In the lab, Ag2CaGe2 (I4/mmm) shows a volume of 20.49 Å³/atom (diffraction). Within DFT (LDA), Ag$_2$CaGe$_2$ (I4/mmm) (compare: mixture) is found to have a DFT-LDA atomic volume of 19.11 Å3/atom and a LDA-calculated formation enthalpy ΔH$_f$ at 0 K of -0.373 eV per atom.